* Ca2Ni3Sn5 [#36]: r2SCAN meta-GGA Ca 3d PDOS at EF (states/eV/Ca atom) 0.20, Ni 3d PDOS at EF (states/eV/Ni atom) 0.29, Sn 5s PDOS at EF (states/eV/Sn atom) 0.040, Sn 5p PDOS at EF (states/eV/Sn atom) 0.24
* CsBe2InF8 [C2/m]: r2SCAN meta-GGA V/N 16.2 Å³ per atom
* ZrAu2 [I4/mmm]: LAK E_f -0.54 eV per atom
* Co5MnSe8 [#216]: r²SCAN shifted to the HSE06 gap long-wavelength refractive index 3.77, ε∞ 14.2, real part of the complex refractive index at 589 nm 3.66, direct absorption onset at α = 1 μm⁻¹ 1.74 eV, computed optical absorption onset relative to Eg 0.66 eV, direct absorption onset at α = 10 μm⁻¹ 1.83 eV
* Ti2VO5 [C2/c]: r²SCAN+U stiffness matrix element C11 309 GPa, stiffness matrix element C12 137 GPa, stiffness matrix element C13 152 GPa, stiffness matrix element C22 283 GPa, stiffness matrix element C23 111 GPa, stiffness matrix element C33 316 GPa
* LiH2PO3 [#33]: r2SCAN meta-GGA electron effective mass for density of states calculations 10 m0, effective density of states in the conduction band at 300 K 8.2e+20 cm⁻³, energy separation to the next conduction band 0.00 eV, hole effective mass 11 m0, m*_DOS,h 17 m0, valence-band effective DOS at 300 K 1.7e+21 cm⁻³
* BaYCuSe3 [#11], (010) surface, slab thickness = 6.1 Å: DFT (PBEsol) surface energy σ 0.78 J/m²
* YSc3Ir4 [#123]: r2SCAN meta-GGA unscreened Drude plasma energy 4.88 eV, lowest of the three principal unscreened plasma energies 4.12 eV, lowest plasmon energy 2.52 eV, width of the transparency window above the plasmon 0.00 eV, negative of the ratio of the real to the imaginary part of the permittivity at 633 nm 0.84, solar absorptance at zero transmittance 37 %
* melilite-type Ca2MgGe2O7: r2SCAN meta-GGA (remark: has imaginary modes; without LO-TO splitting) highest Γ-point phonon frequency 867 1/cm
* a-Ca0.7Si0.3O0.95N0.24/GaN stack: r²SCAN with hybrid band edges (remark: a learned potential made the glass; this method failed a lab check: barrier for electrons) ΔEc (barrier for electrons) 1.515 eV
* SrAu2Al2 [#129]: r2SCAN meta-GGA E_f -0.70 eV per atom
* Pb4CdS5 [Immm], (100) surface, 6.1 Å film: HSE06 hybrid DFT work function 4.51 eV
* CaPdAg4 [F-43m], +1% biaxial strain in the (111) plane, other dimensions held: SCAN+rVV10 electronic DOS in a window of about ±0.2 eV centered on the Fermi energy 0.258 states/eV per atom, strain-induced change in total energy 2.180 meV per atom, mean biaxial stress (tension positive) 1.851 GPa
* InGaO3 II: r²SCAN+rVV10 with independent particles and HSE06's gap, at 589 nm optical birefringence at λ = 589 nm (provided ħω is below the direct bandgap) 0.016, sub-direct-gap refractive index n(589 nm) 1.98
* Tb2O2(CO3) [#63]: r2SCAN meta-GGA (remark: 4f levels left out) energy above hull (E_hull) 0.0 meV per atom, D_calc 6.95 g/cc
* Ti2Se3 [#166], under uniaxial strain of +1% in the [11-20] direction: BEEF-vdW electronic DOS in a window of about ±0.2 eV centered on the Fermi energy 1.011 states/eV per atom, strain-induced change in total energy 0.288 meV per atom, uniaxial stress (tension positive) 0.813 GPa
* cubic Sc2O3, nearest-neighbor F_O–N_O pair: HSE06 hybrid DFT (remark: shallow levels aren't counted) min. stable charge state -2 e
* CrCo2NiN [#123]: PBEsol+DMFT largest local d moment surviving at long times in the paramagnet 1.353 μB, largest unscreened (instantaneous) d-shell local moment 2.433 μB, quasiparticle mass enhancement 2.261
* ScSbTe3 [#62], V_Sc center, Δμ at the growth limit of lowest defect ΔHf: r²SCAN+rVV10 with HSE06 band edges energy of defect formation with the Fermi level at the gap centre 1.06 eV
* LiNbO3 [#160]: r2SCAN meta-GGA Nb NQCC (absolute value) 32.6 MHz, max. NQR freq. (Nb) 5.43 MHz, main component Vzz of the EFG tensor at O 2.19 ×10²¹ V/m², O-site field-gradient asymmetry parameter 0.10, O NQCC (absolute value) 1.35 MHz, max. NQR freq. (O) 0.406 MHz; vs lab value: LiNbO3 (R3c): quadrupole coupling 22.02 MHz (for Nb, for ⁹³Nb)
* Ag2GeS3 [#9]: HSE06 hybrid DFT E_f -0.31 eV per atom; vs lab value: Ag2GeS3 (Cmc21): formation enthalpy -198 kJ/mol, or -0.342 eV/atom (298 K, EMF)
* Mg3Ni2Sn2 [#166]: r2SCAN meta-GGA computed band gap with SOC 0.00 eV
* SrAg5Zn2 [#71]: r2SCAN meta-GGA DOS at the Fermi level 0.38 per eV per atom
* MgTiNiIr [#216]: r2SCAN meta-GGA Im ε_inter at ħω = 0.5 eV 53, Im ε_inter at ħω = 0.75 eV 38, Im ε_inter at ħω = 1 eV 36, Im ε_inter at ħω = 1.25 eV 23, Im ε_inter at ħω = 1.5 eV 19, Im ε_inter at ħω = 2 eV 17
* Zr3OsB4 [#47]: r²SCAN, Reuss's bound at 300 K bulk modulus (Reuss bound) at 300 K calculated with r²SCAN 228.2 GPa
* La2O2Te [#139], Te_O center: HSE06 hybrid DFT trap level Et − Ev (+2/0) 0.33 eV, trap depth Ec − Et (+2/0) 2.45 eV
* ZrW2Mo5 [#139]: optB88-vdW electronic DOS in a window of about ±0.2 eV centered on the Fermi energy 0.550 states/eV per atom
* Y3CuGeS7 [#173], Ge_Y center: r²SCAN with HSE06 band edges FWHM at 300 K of the luminescence from electron capture by a centre of charge 0 0.35 eV
* Sc2O [P-3m1]: r²SCAN+rVV10 largest site-resolved magnetic moment 0.26 μB, spontaneous magnetization 0.00 T, unsigned degree of spin polarisation at EF 0.00 %, energy change from FM to the most stable non-FM ordering -41 meV per magnetic atom
* Sc2Co2Sn [Cmmm]: r2SCAN meta-GGA K0 97 GPa
* Y2MgPd2 [#127]: r2SCAN meta-GGA unscreened Drude plasma energy 3.89 eV, lowest of the three principal unscreened plasma energies 3.25 eV, lowest plasmon energy 10.86 eV, negative of the ratio of the real to the imaginary part of the permittivity at 633 nm 0.44, solar absorptance at zero transmittance 37 %, fraction of daylight transmitted by a 10-nm-thick film 35 %
* Ti2W7 [#164]: r2SCAN meta-GGA E_f -0.07 eV per atom